Benchmark for ZnBr2 (I41/acd)

### Lattice constant a
| source | value | notes |
|---|---|---|
| measured | 11.434 Å | - |
| measured | 11.389 Å | diffraction |
| GGA-PBEsol | 11.85 Å | calculated |
| optB88-vdW | 11.24 Å | calculated |
| DFT-LDA | 10.92 Å | calculated |
| rVV10 | 11.23 Å | calculated |
| rev-vdW-DF2 | 11.25 Å | calculated |
| r²SCAN | 11.79 Å | calculated |
| r2SCAN-L | 11.65 Å | calculated |
| revPBE+D3 | 11.1 Å | calculated |
| optB86b-vdW | 11.22 Å | calculated |
| r2SCAN+D3 | 11.29 Å | calculated |
| r2SCAN+rVV10 | 11.2 Å | calculated |
| HSEsol | 11.98 Å | calculated |
| HSE06+D3 | 11.21 Å | calculated |
| PBE+D3 | 11.27 Å | calculated |

### Lattice constant c
| source | value | notes |
|---|---|---|
| measured | 21.8 Å | - |
| measured | 21.773 Å | diffraction |
| r2SCANh | 21.55 Å | calculated |
| r2SCAN-L | 21.7 Å | calculated |
| r²SCAN | 21.56 Å | calculated |
| DFT-LDA | 21.45 Å | calculated |
| MS2 | 21.32 Å | calculated |
| OFR2 | 21.61 Å | calculated |
| PBE+D3 | 21.92 Å | calculated |
| rVV10 | 22.18 Å | calculated |
| vdW-DF3-opt2 | 21.94 Å | calculated |
| SCAN | 21.56 Å | calculated |
| GGA-PBEsol | 21.23 Å | calculated |
| HSE06+D3 | 21.71 Å | calculated |
| BEEF-vdW | 21.95 Å | calculated |
| revPBE+D3 | 21.96 Å | calculated |

### Formation energy
| source | value | notes |
|---|---|---|
| measured | -328.65 kJ/mol, or -1.1354 eV/atom | formation enthalpy, 298.15 K |
| PET-OMat (a learned potential that was trained on PBE), at its own relaxed structure and not DFT's | -0.92 eV/atom | calculated |
| r²SCAN | -1.045 eV/atom | calculated |
| AM05 | -0.871 eV/atom | calculated |
| MACE-MPA-0 (a learned potential that was trained on PBE), at its own relaxed structure and not DFT's | -0.91 eV/atom | calculated |
| BEEF-vdW | -0.934 eV/atom | calculated |
| GGA-PBEsol | -0.861 eV/atom | calculated |
| r2SCAN+D4 | -1.027 eV/atom | calculated |
| BEEF-vdW, with its ensemble's spread | -0.934 eV/atom | calculated |
| vdW-DF2 | -0.929 eV/atom | calculated |
| r2SCANh | -1.095 eV/atom | calculated |
| DFT-LDA | -0.834 eV/atom | calculated |
| optB88-vdW | -0.897 eV/atom | calculated |
| PET-MAD (a learned potential that was trained on r2SCAN), at its own relaxed structure and not DFT's | -1.052 eV/atom | calculated |
| PET-OMATPES (a learned potential that was trained on r2SCAN), at its own relaxed structure and not DFT's | -1.05 eV/atom | calculated |